Calculated properties

compound & space group & case & theory & remark & result & experiment \\
\hline
trigonal Ir$_2$Ba$_3$H$_{12}$ & P$\bar{3}$m1 & - & r2SCAN meta-GGA & - & rms displacement at 298 K (Ba, c) 0.127 Å; rms displacement at 298 K (Ba, perpendicular to c) 0.119 Å; rms displacement at 298 K (Ir, c) 0.103 Å; rms displacement at 298 K (Ir, perpendicular to c) 0.105 Å; rms displacement at 298 K (H, c) 0.185 Å; rms displacement at 298 K (H, perpendicular to c) 0.176 Å & - \\
tetragonal BiInNi$_2$Zr$_2$ & I$\bar{4}$2d & - & HSE06+SOC & - & undoped Seebeck coefficient (300 K) -331 μV/K; undoped Seebeck coefficient (600 K) -183 μV/K; undoped Seebeck coefficient (900 K) -147 μV/K & - \\
H-type La$_2$Si$_2$O$_7$ & - & uniaxial strain ε = -0.8% along [010] & r2SCAN meta-GGA & without LO-TO splitting & top optical phonon 1033 cm⁻¹ & - \\
amorphous Zr$_{0.62}$Ti$_{0.38}$ & - & - & r2SCAN meta-GGA & a learned potential made the glass; some cells are partly ordered & density 5.90 g/cm³ & - \\
BaY2Te4 & Pnma & interstitial Ba, in the growth that favours it most & r²SCAN+rVV10 with HSE06 band edges & further charges may be stable & formation energy with Fermi level in mid gap 2.18 eV & - \\
CuScSeS & C2/m & holes & HSE06+SOC & - & Seebeck coefficient at 600 K (doping 1e+18 per cm³) 522 μV/K; Seebeck coefficient at 600 K (doping 1e+19 per cm³) 329 μV/K; Seebeck coefficient at 600 K (doping 1e+20 per cm³) 174 μV/K; Seebeck coefficient at 600 K (doping 1e+21 per cm³) 96 μV/K & - \\
NaLiZnSe2 & P3m1 & - & AM05 & - & lowest optical phonon at the zone centre (negative if imaginary) 74.67 cm⁻¹ & - \\
tetragonal PtCs$_2$F$_4$Cl$_2$ & I4/mmm & - & r2SCAN meta-GGA & - & energy of formation -2.1 eV per atom & - \\
Y4Te3Se4 & C2/m & electrons & r²SCAN+SOC & - & Seebeck coefficient at 900 K (doping 1e+18 per cm³) -728 μV/K; Seebeck coefficient at 900 K (doping 1e+19 per cm³) -531 μV/K; Seebeck coefficient at 900 K (doping 1e+20 per cm³) -333 μV/K; Seebeck coefficient at 900 K (doping 1e+21 per cm³) -131 μV/K & - \\
monoclinic ZrPu$_3$Pa$_2$N$_6$ & C2/m & - & r2SCAN meta-GGA & - & electrons per atom (filled shells, Pa 6d) 2.0; band centre from the Fermi level (filled shells, Pa 6d) -3.93 eV; electrons per atom (filled shells, Pa 5f) 1.6; band centre from the Fermi level (filled shells, Pa 5f) -2.38 eV; electrons per atom (filled shells, Pu 6d) 1.7; band centre from the Fermi level (filled shells, Pu 6d) -2.88 eV & - \\
orthorhombic AuPtSr$_2$ & Amm2 & - & r2SCAN meta-GGA & - & absorption of a small sphere in water (400 to 700 nm) 18 μm²/μm³; absorption of a small sphere in water (700 to 1350 nm) 11 μm²/μm³ & - \\
NaBa2O & Cmme & - & r2SCAN meta-GGA & - & volume 45 Å³ per atom & - \\
monoclinic ZrScSr$_2$O$_6$ & P2$_1$/c & neutral $\mathrm{V_{Zr}}$, cell size N$_{atoms}$ = 40 & AM05 & - & density of states within about 0.4 eV of the Fermi level 1.003 states/eV per atom & - \\
Be2SnGeAs4 & I-4 & - & HSE06 hybrid DFT & - & volume 21 Å³ per atom & - \\
perovskite ZnKF$_3$ & Pm$\bar{3}$m & - & revPBE+D3 & - & isotropic shear modulus 33.7 GPa; isotropic Young's modulus 86.8 GPa; isotropic Poisson's ratio 0.287; elastic constant C11 115 GPa; elastic constant C12 44.3 GPa; elastic constant C13 44.3 GPa & shear modulus 39.2 GPa (Voigt average of measured elastic constants), Poisson's ratio 0.289 (perovskite, 295 K, Hill average of measured single-crystal constants, ultrasonic pulse), C11 134.5 GPa, C12 52.7 GPa \\
rhombohedral Ge$_3$As$_2$Te$_6$ & R$\bar{3}$m & - & r²SCAN+rVV10 & - & shear modulus 29.5 GPa; Young's modulus 71.4 GPa; Poisson ratio 0.21; density 6.31 g/cm³; hydrostatic bulk modulus 38.2 GPa; universal anisotropy index 1.3 & density 6.29 g/cm³ (trigonal, X-ray density) \\